Computed values

DFT (r2SCAN) predicts that Y4InC2Bi in P-6m2 (remark: metallic, and in good metals electrons carry most of the heat) has a Pugh's ratio B/G of 1.67, a longitudinal sound velocity vL of 4.73 km s⁻¹, a transverse sound velocity of 2.73 km s⁻¹, an average sound velocity of 3.03 km s⁻¹, a Debye characteristic temperature of 317 K and a minimum lattice contribution to the thermal conductivity of 0.70 W/m-K.

DFT (r2SCAN) gives YSc3(BO3)4 in P-1 a K0 of 168 GPa.

DFT (r2SCAN) predicts that Mg on Ga's site next to P on N's site in wurtzite GaN in P63mc (remark: Mg_Ga–P_N can rearrange into a lower defect) has a metastable trap level Et − Ev (1+/2+) of -0.47 eV and a metastable trap level Et − Ev (0/1+) of -0.05 eV.

WC gives the (11-20) face of Ga3BN3P in P3m1 (7.9 Å slab) (remark: doubtful: it includes the strain energy of another functional's geometry) a specific surface energy of 1.58 J m⁻².

DFT (r2SCAN) predicts that Sc4AsTeSe2 in P2/m has an interband ε2 at 0.5 eV of 24, an interband ε2 at 0.75 eV of 7.1, an interband ε2 at 1 eV of 11, an interband ε2 at 1.25 eV of 13, an interband ε2 at 1.5 eV of 7.6 and an interband ε2 at 2 eV of 4.6.

r2SCAN + SOC gives hole carriers in Mg(H2PO4)2·4H2O in P-1 (remark: The holes are so heavy that they may hop rather than move in bands, which the calculation assumes) a maximum power factor per unit relaxation time (PF/τ) at room temperature of 2.8 ×10¹⁰ W/(m K² s), a maximum power factor per unit relaxation time (PF/τ) at 600 K of 2.4 ×10¹⁰ W/(m K² s) and a maximum power factor per unit relaxation time (PF/τ) at 900 K of 2.6 ×10¹⁰ W/(m K² s).

HSE06 + SOC gives hole carriers in CuRhO2 in P63/mmc a Seebeck coefficient at 600 K and a carrier concentration of 1e+18 cm⁻³ of 815 uV/K, a Seebeck coefficient at 600 K and a carrier concentration of 1e+19 cm⁻³ of 617 uV/K, a Seebeck coefficient at 600 K and a carrier concentration of 1e+20 cm⁻³ of 419 uV/K and a Seebeck coefficient at 600 K and a carrier concentration of 1e+21 cm⁻³ of 225 uV/K.

DFT (r2SCAN) gives ScHfPtZn in F-43m a K0 of 136 GPa.

DFT (r2SCAN) predicts that the (110) face of Zr2NbBi in P4/mmm (7.8 Å slab) has a specific surface energy of 1.31 J m⁻².

TM gives Sn2Si5C4Ge3 in R3m (at p = 1 GPa) a mean density of states in a window of roughly ±0.4 eV centred on EF of 0.193 states/eV per atom.

DFT (LDA) gives FeAl in Cmcm a volume of 11.9 Å3/atom. As measured, FeAl (Pm-3m) has a volume of 12.32 Å³/atom (diffraction).

r2SCAN + SOC predicts that hole carriers in CaTeO4 in Pbcn (remark: The holes are so heavy that they may hop rather than move in bands, which the calculation assumes) has a maximum power factor per unit relaxation time (PF/τ) at room temperature of 8.9 ×10¹⁰ W/(m K² s), a maximum power factor per unit relaxation time (PF/τ) at 600 K of 13 ×10¹⁰ W/(m K² s) and a maximum power factor per unit relaxation time (PF/τ) at 900 K of 14 ×10¹⁰ W/(m K² s).

DFT (r2SCAN) predicts that NiAuAl in I4mm has an electronic density of states N(EF) with SO coupling of 0.37 per eV per atom.

DFT (r2SCAN) predicts that VRh2Cu in P4/mmm has a V 3d partial density of states at the Fermi level per eV per V atom of 1.02, a Rh 4d partial density of states at the Fermi level per eV per Rh atom of 0.36 and a Cu 3d partial density of states at the Fermi level per eV per Cu atom of 0.12.

r2SCAN+rVV10 gives Eu5Cd2Sb5F in Cmcm a formation energy from the elements of -1.39 eV/atom.

r2SCAN+U+rVV10 predicts that CsLaNiBr6 in P312 has a magnetization M of 0.22 Bohr magnetons per atom.

DFT (r2SCAN) predicts that La8RuRh3 in C222 has a stiffness matrix element C11 of 51.7 GPa, a stiffness matrix element C12 of 18.3 GPa, a stiffness matrix element C13 of 26.5 GPa, a stiffness matrix element C22 of 42.2 GPa, a stiffness matrix element C23 of 21.2 GPa and a stiffness matrix element C33 of 62.1 GPa.

r2SCAN+rVV10 predicts that ZrPt3Se6Te2 in P3m1 has a formation energy from the elements of -0.71 eV/atom.

DFT-PBEsol gives In2SnSTe2 in P3m1 (remark: doubtful) a mean density of states in a window of roughly ±0.2 eV centred on EF of 0.453 states/eV per atom.

DFT-PBEsol gives Ba2ZnCd3Al2Si2 in C2 a K0 of 57 GPa.

hybrid DFT (HSE06) predicts that a native F interstitial in YF3 in P-3c1 has a trap level Et − Ev (0/1+) of 0.32 eV, a trap depth Ec − Et (0/1+) of 9.70 eV, a trap level Et − Ev (1-/0) of 2.28 eV and a trap depth Ec − Et (1-/0) of 7.74 eV.

DFT (r2SCAN) predicts that CuBSe2 in Pna21 (remark: signs depend on the cell's orientation) has a piezoelectric modulus e15 of -0.04 C/m², a piezoelectric modulus e24 of -0.08 C/m², a piezoelectric modulus e31 of -0.02 C/m², a piezoelectric modulus e32 of -0.05 C/m² and a piezoelectric modulus e33 of 0.20 C/m².

r2SCAN+rVV10 gives Na3LiAt4 in Cmmm a principal component of the electric field gradient at the lithium site of 0.00 ×10²¹ V/m².

rVV10 gives Bi3AlS6 in R3m (remark: without LO-TO splitting) an ω_max(Γ) of 326 cm-1.